Simulation summary

compound; space group; system; theory; remark; result; measured
orthorhombic NbMo₂W; No. 40; -; WC; -; electronic density of states near the Fermi level (within about 0.4 eV) 0.756 states/eV per atom; -
orthorhombic TiIr; No. 63; -; r²SCAN; -; "avg. Bader charge (Ti) 1.51 e; avg. Bader charge (Ir) -1.51 e"; -
hexagonal MgB₂; -; -1.5% uniaxial strain parallel to [112̄0]; HSE; doubtful: the cell isn't fully relaxed; computed E_gap 0.00 eV; unstrained MgB2 (P6/mmm): band gap = 0 eV (a metal, no gap)
GaAl2N3; Cmc21; -; r2SCAN+rVV10; -; heat of formation -1.35 eV/atom; -
monoclinic fergusonite LuNbO₄; -; -; r²SCAN; -; "strongest IR peak position 584 cm⁻¹; IR intensity of the most intense mode 1517 km/mol; ΣI_IR 6394 km/mol; highest polar LO phonon frequency 842 cm⁻¹"; -
Ta₂GaC(0001)/Ga₂AsP(112) [zincblende (110)] interface; -; -; r2SCAN+rVV10; this method failed a lab check: work of separation; ideal work of separation 3.17 J/m^2; -
orthorhombic ordered Mg₀.₅Zn₀.₅S; No. 31; -; r²SCAN; -; "u_rms(Mg) along a at 298 K 0.108 angstrom; root mean square displacement (RMSD) of Mg along the crystallographic b axis at 298 K 0.106 angstrom; square root of the c-axis mean-square displacement (MSD) of Mg at 298 K 0.115 angstrom; u_rms(Zn) along a at 298 K 0.107 angstrom; root mean square displacement (RMSD) of Zn along the crystallographic b axis at 298 K 0.108 angstrom; square root of the c-axis mean-square displacement (MSD) of Zn at 298 K 0.107 angstrom"; -
phase II Na₂SO₄; -; -; r2SCAN with spin–orbit coupling; -; "spin splitting of the valence band 0.00 meV; VB spin-splitting coefficient α 0.00 eV Å; conduction band spin-splitting energy 0.00 meV; k-linear conduction-band spin-splitting coefficient 0.00 eV Å"; -
orthorhombic Ba₂ScGaSe₅; No. 36; T/K = 300; r2SCAN+rVV10; -; "a-axis lattice thermal conductivity 3.5 W/m-K; lattice thermal conductivity along the b axis 0.98 W/m-K; LTC along the c-axis 1.4 W/m-K"; -
Cu(111) contact to ML GaS; -; -; r2SCAN+rVV10; -; "Wad (unrelaxed) 0.577 J/m^2; monolayer–substrate separation 2.434 angstrom; WF of the contact 5.049 eV; vacuum level shift on adding the 2D layer -0.953 eV"; -
rutile RuO₂; -; isolated S solute atom; r²SCAN; "it replaces O; with a chemical potential of -1.79 eV for the replaced atom"; solution energy relative to the elemental solute 1.07 eV; -
Er2B2O5Cl2; Pbam; -; r²SCAN; -; "mean Er on-site force constant 238 N/m; mean B on-site force constant 640 N/m; mean O on-site force constant 366 N/m; mean Cl on-site force constant 60 N/m"; -
Sc4Ga2O; P21/m; -; r²SCAN; -; "oxygen electric field gradient (Vzz) -0.29 ×10²¹ V/m²; EFG asymmetry (O) 0.92; modulus of the oxygen nuclear quadrupole coupling e²Qq/h 0.178 MHz; highest pure quadrupole resonance frequency of oxygen 0.048 MHz"; -
monoclinic RuP₄; -; -; r²SCAN; -; V/N 15.5 Å3/atom; RuP4 (P-1): volume = 15.44 Å³/atom (diffraction)
monoclinic Rb₂AcYS₄; No. 10; at the lattice parameters of Rb₂AcYSe₄; GGA-PBEsol; -; "lowest ω_opt(Γ) (< 0 if imaginary) 43.05 cm⁻¹; ε∞ (isotropic average) 4.559; long-wavelength index of refraction (isotropic average) 2.135"; -
Sr4Nb2O9; P63/m; -; r²SCAN; -; "C11 180 GPa; C12 88.2 GPa; C13 57.8 GPa; C33 114 GPa; C44 41.3 GPa"; -